formula, symmetry, case, functional, remark, result, measured
Sn4MoC5, "P3m1, trigonal", -, BEEF-vdW, -, N(E) within ~0.2 eV of EF 0.319 states/eV per atom, -
RhLa3O6, "R-3, rhombohedral", hole-type charge carriers, HSE06 with spin–orbit coupling, "The holes are so heavy that they may hop rather than move in bands, which the calculation assumes", Seebeck coefficient at 600 K and a carrier concentration of 1e+18 cm⁻³ 771 μV K⁻¹; Seebeck coefficient at 600 K and a carrier concentration of 1e+19 cm⁻³ 573 μV K⁻¹; Seebeck coefficient at 600 K and a carrier concentration of 1e+20 cm⁻³ 374 μV K⁻¹; Seebeck coefficient at 600 K and a carrier concentration of 1e+21 cm⁻³ 173 μV K⁻¹, -
PuK2Si2O6, "R-3m, rhombohedral", -, DFT-r2SCAN, -, V/N 16 A^3/atom, -
Sn2Cd2AsP3, "C2, monoclinic", self-trapped electron polaron, r2SCAN+rVV10, no self-trapped carrier was found, stabilisation energy of the self-trapped state 0.00 eV, -
Rh6Mg5Te, "Cmmm, orthorhombic", -, DFT-r2SCAN, -, N_4d(EF) of Rh in states/(eV·Rh atom) 0.34; N_5s(EF) of Te in states/(eV·Te atom) 0.032; N_5p(EF) of Te in states/(eV·Te atom) 0.13, -
CrNb3(1 1 0) slab, "Fm-3m, cubic", 4.5 Å film, r2SCAN+SOC, -, work function Φ 4.4 eV, -
antimony trisulfide, "P-1, triclinic", -, r2SCAN+rVV10 and r2SCAN, -, band center of the strongest IR absorption 272 1/cm; IIR of the strongest band 581 km/mol; total IR intensity 1664 km/mol; highest polar longitudinal optical phonon frequency 351 1/cm, -
ZrTiSe4, P2/m, "Bi substituting for Zr, 1 in 4", rVV10, -, N(E) within ~0.4 eV of EF 0.284 states/eV per atom, -
SnZnLa2, "P21/m, monoclinic", -, DFT-r2SCAN, -, largest spin magnetic moment in an atom-centered sphere 0.24 μ_B, -
ZnPt5(1 0 1) slab, "P4/mmm, tetragonal", 10.7 Å film, r2SCAN+SOC, -, surface formation energy 1.8 J/m2, -
monoclinic benzene (C6H6), P21/c, -, MVS, -, electron band mass 1.58 m_e, -
CrOF, "Pmmn, orthorhombic", -, r2SCAN+U+rVV10, -, largest spin magnetic moment in an atom-centered sphere 2.45 μ_B, -
Ca3LaIr2, C2/m, -, DFT-r2SCAN, "metallic, and in good metals electrons carry most of the heat", K/μ 2.42; longitudinal sound velocity 3.35 km s⁻¹; shear wave velocity 1.73 km s⁻¹; mean sound speed 1.94 km s⁻¹; Debye temperature TD 194 K; lower limit of lattice thermal conductivity 0.43 W/m·K, -
Pd4Se, P-421c, -, DFT-r2SCAN, -, DOS at the Fermi level 0.45 per eV per atom, -
γ-palladium(II) chloride, -, hole-type charge carriers, HSE06 with spin–orbit coupling, -, Seebeck coefficient at 300 K and a carrier concentration of 1e+18 cm⁻³ 549 μV K⁻¹; Seebeck coefficient at 300 K and a carrier concentration of 1e+19 cm⁻³ 352 μV K⁻¹; Seebeck coefficient at 300 K and a carrier concentration of 1e+20 cm⁻³ 168 μV K⁻¹; Seebeck coefficient at 300 K and a carrier concentration of 1e+21 cm⁻³ 69 μV K⁻¹, -
K2Hg3V2O10H2, "C2/m, monoclinic", -, DFT-r2SCAN, -, number of electrons in occupied 3p states per K atom 6.0; mean energy of the filled potassium 3p states measured from the valence band edge -11.88 eV; number of electrons in occupied 5d states per Hg atom 9.8; mean energy of the filled mercury 5d states measured from the valence band edge -5.31 eV; number of electrons in occupied 3d states per V atom 3.0; mean energy of the filled vanadium 3d states measured from the valence band edge -3.07 eV, -
ScRaF5, "Cmcm, orthorhombic", -, DFT-r2SCAN, -, calculated electronic band gap 6.0 eV, -
MoHfGe, "Pnma, orthorhombic", -, vdW-DF-cx, -, calculated electronic band gap 0.0 eV, -
Cu3AsS4, "P-43m, cubic", n-type carriers, r2SCAN with spin–orbit coupling, "The undoped crystal's own electrons and holes change the coefficient by 10 μV/K or more up to 10²¹ per cm³ at 300 K, up to 10²¹ at 600 K and up to 10²¹ at 900 K, and the second set's often at heavier doping and lower temperature too. Those values, of which some even have their sign reversed, hang on the overlap, and on giving electrons and holes the same relaxation time. r2SCAN can close a real gap. HSE06 gives these bands no gap", Seebeck coefficient at 300 K and a carrier concentration of 1e+18 cm⁻³ 22 μV K⁻¹; Seebeck coefficient at 300 K and a carrier concentration of 1e+19 cm⁻³ 22 μV K⁻¹; Seebeck coefficient at 300 K and a carrier concentration of 1e+20 cm⁻³ 22 μV K⁻¹; Seebeck coefficient at 300 K and a carrier concentration of 1e+21 cm⁻³ 18 μV K⁻¹, -
lithium tetrabromogallate, "P21/c, monoclinic", n-type carriers, HSE06 with spin–orbit coupling, -, maximum power factor divided by relaxation time at 300 K 2.9 ×10¹⁰ W/(m K² s); maximum power factor divided by relaxation time at 600 K 6.9 ×10¹⁰ W/(m K² s); maximum power factor divided by relaxation time at 900 K 11 ×10¹⁰ W/(m K² s), -
MoTaZn2O6, "P21/m, monoclinic", -, r2SCAN+U, -, hole effective mass at 7° from [101] 4.5 m_e; hole eff. mass (b direction) 6.1 m_e; hole effective mass at 7° from [10−1] 10 m_e, -
Mg3K6H4F8, "I-4m2, tetragonal", -, DFT-r2SCAN, -, V/N 15 A^3/atom, -
SnHgRa2, "Fm-3m, cubic", -, DFT-HSE06, -, calculated electronic band gap 0.3 eV, -
C4H8Cl4NOP, P21/c, -, r2SCAN+rVV10, -, V/N 12 A^3/atom, "volume = 13.04 Å³/atom (298 K, diffraction)"
GaMg2SbO6, "R3, rhombohedral", -, DFT-HSE06, -, total magnetic moment per atom 0.0 Bohr magnetons per atom, -
RhGeTe3, "R-3, rhombohedral", -, r2SCAN+rVV10, -, mean Bader atomic volume of rhodium 17.8 Å3; mean Bader atomic volume of germanium 20.3 Å3; mean Bader atomic volume of tellurium 32.0 Å3, -
H5NCl2, "Imm2, orthorhombic", -, HSE06+BSE, -, ground-state direct-exciton binding energy 1.190 eV; spectral position of the lowest-energy bright exciton 5.679 eV; n_BSE(589 nm) 1.686, -
B2AsP, "P-4m2, tetragonal", "silicon on the boron site, in the growth that favours it most", r2SCAN with HSE06 band edges, further charges may be stable, defect formation enthalpy with the Fermi energy at midgap 1.91 eV, -
FeNi, -, "(110)-oriented film, about 9 Å thick ({100} on the underlying cubic axes), with Ru for the outermost Fe", DFT-r2SCAN, -, N(E) within ~0.2 eV of EF 0.667 states/eV per atom; spin polarisation near the Fermi level -54.57 %; largest on-site spin moment 2.973 μ_B, -
K2FeAs2O8, "P-3, trigonal", -, r2SCAN+U, -, V/N 16 A^3/atom, -
AlFeLiH6, "R3, rhombohedral", -, DFT-r2SCAN, -, modulus of rigidity 35 GPa; elastic modulus (E) 85 GPa, -
BiLiI4, "P2/m, monoclinic", -, r2SCAN shifted to the HSE06 gap with spin–orbit coupling, -, "calculated optical absorption onset relative to Eg 0.16 eV; direct absorption onset at α = 10 μm⁻¹ 2.14 eV; linear absorption coefficient (direct transitions, 589 nm) 8.7 per μm; maximum theoretical PV efficiency for a 0.5-micrometer-thick absorber (direct absorption only) 24.1 %", -